With M05-2X, we obtain for WSnBa$_{2}$S$_{6}$ (No. 31) a calculated smallest valence-to-conduction band gap at the same k-point of 2.964 eV. With hybrid DFT (HSE06), we obtain for ilmenite-type LiAsO$_{3}$ a calculated smallest valence-to-conduction band gap at the same k-point of 6.149 eV. With DFT-LDA, we obtain for Lu$_{2}$O$_{3}$ (No. 63) (under biaxial strain of -3% in the (010) plane) a calculated smallest valence-to-conduction band gap at the same k-point of 2.202 eV. In experiments on unstrained Lu2O3 (cubic, Ia-3), the band gap is 5.8 eV. With DFT (r2SCAN), we obtain for BaGa2B2O7 (Cmcm) (-3% biaxial strain in the (001) plane) a calculated smallest valence-to-conduction band gap at the same k-point of 4.864 eV. With AM05, we obtain for 3R-AlCuO$_{2}$ (-2% uniaxial strain parallel to [0001]) a calculated smallest valence-to-conduction band gap at the same k-point of 2.537 eV. With DD-RSH-CAM, we obtain for CdPdF$_{6}$ (No. 148) a calculated smallest valence-to-conduction band gap at the same k-point of 7.212 eV. Calculations on Cu$_{4}$P$_{3}$S$_{4}$ (No. 2) with DFT-LDA yield a calculated smallest valence-to-conduction band gap at the same k-point of 1.114 eV. Calculations on Cs$_{3}$Cl$_{2}$Br (No. 187) with DFT (PBEsol) yield a calculated smallest valence-to-conduction band gap at the same k-point of 4.459 eV. With GW (G₀W₀@r²SCAN), we obtain for ZrPbIn$_{2}$O$_{6}$ (No. 146) (constrained to the Sc$_{2}$PbZrO$_{6}$ lattice) a calculated smallest valence-to-conduction band gap at the same k-point of 4.379 eV and a median photon energy of the optical transitions of 8.571 eV. With DFT (r2SCAN), we obtain for SnCaCu$_{2}$Se$_{3}$S (No. 8) a calculated smallest valence-to-conduction band gap at the same k-point of 0.759 eV. With HSE03, we obtain for a (100) slab of ordered Hg$_{0.2}$Zn$_{0.8}$Te (No. 44) (film 4.3 angstroms in thickness) a calculated smallest valence-to-conduction band gap at the same k-point of 2.675 eV. With PBEsol0, we obtain for PtSr$_{2}$H$_{4}$ (No. 139) a calculated smallest valence-to-conduction band gap at the same k-point of 2.549 eV. With hybrid DFT (HSE06), we obtain for LuScAu2O6 (P2/m) (on the lattice of ScGaAu2O6) a calculated smallest valence-to-conduction band gap at the same k-point of 2.391 eV. Calculations on BiZn$_{3}$Sr$_{3}$As$_{2}$H$_{3}$ (No. 146) (external pressure of 7.5 GPa) with DD-r²SCANH yield a calculated smallest valence-to-conduction band gap at the same k-point of 2.209 eV. With HSEsol, we obtain for the (11-20) surface of Mg2CdHgSe4 (P3m1) (4.3 Å film) a calculated smallest valence-to-conduction band gap at the same k-point of 3.089 eV. Calculations on NbBaNO$_{2}$ (No. 99) with DFT (r2SCAN) yield a calculated smallest valence-to-conduction band gap at the same k-point of 2.046 eV. With DD-RSH-CAM, we obtain for Cs2PbCl5Br (I4mm) a calculated smallest valence-to-conduction band gap at the same k-point of 3.487 eV. With DD-RSH-CAM, we obtain for Sn2TiO4 (P42/mbc) a calculated smallest valence-to-conduction band gap at the same k-point of 2.301 eV. When it is measured, the optical gap is 1.5 eV (roughly, the onset of the photovoltage, at an unstated temperature, by surface photovoltage spectroscopy, on a powder). Calculations on CdF2 (Pnma) with hybrid DFT (HSE06) yield a calculated smallest valence-to-conduction band gap at the same k-point of 5.030 eV. In the lab, CdF2 (Fm-3m) shows a smallest direct gap of 8.7 eV. Calculations on InAg$_{2}$F$_{5}$ (No. 63) with hybrid DFT (HSE06) yield a calculated smallest valence-to-conduction band gap at the same k-point of 3.079 eV. With GW (G₀W₀@r²SCAN), we obtain for Na2AgAs (Cmcm) (on the lattice of Na2AgSb) a calculated smallest valence-to-conduction band gap at the same k-point of 1.190 eV. With B1WC, we obtain for SO2 (Aea2) (-0.8% uniaxial strain along [100]) a calculated smallest valence-to-conduction band gap at the same k-point of 4.998 eV and a median photon energy of the optical transitions of 11.17 eV. With B1WC, we obtain for ScSbO4 (P21/c) a calculated smallest valence-to-conduction band gap at the same k-point of 3.801 eV. With rev-vdW-DF2, we obtain for CaHgI2 (#166) (+3% equibiaxial strain in (11-20)) a calculated smallest valence-to-conduction band gap at the same k-point of 3.409 eV. Calculations on Ga5P2AsSb2 (I-4m2) with r²SCAN+SOC yield a calculated smallest valence-to-conduction band gap at the same k-point of 0.519 eV. With hybrid DFT (HSE06), we obtain for Pb$_{4}$Sb$_{6}$S$_{13}$ (No. 1) a calculated smallest valence-to-conduction band gap at the same k-point of 1.619 eV. With hybrid DFT (HSE06), we obtain for NiPt$_{3}$Zr$_{4}$Ge$_{4}$ (No. 160) a calculated smallest valence-to-conduction band gap at the same k-point of 1.757 eV. Calculations on C$_{28}$H$_{32}$CdO$_{9}$ (No. 5) with DD-RSH-CAM+SOC yield a calculated smallest valence-to-conduction band gap at the same k-point of 5.420 eV. Calculations on CsCl-type CaTe (external pressure of 1.5 GPa) with DFT (r2SCAN) yield a calculated smallest valence-to-conduction band gap at the same k-point of 0.179 eV. Calculations on Zn$_{5}$CdS$_{4}$Se$_{2}$ (No. 156) (applied [0001]–[11-20] shear of +2.25%) with DD-PBE0 yield a calculated smallest valence-to-conduction band gap at the same k-point of 2.628 eV. Calculations on SrLiAs (No. 194) with hybrid DFT (HSE06) yield a calculated smallest valence-to-conduction band gap at the same k-point of 1.949 eV. With hybrid DFT (HSE06), we obtain for ordered AgZnAl$_{0.5}$Ga$_{0.5}$Te$_{3}$ (No. 1) a calculated smallest valence-to-conduction band gap at the same k-point of 1.151 eV.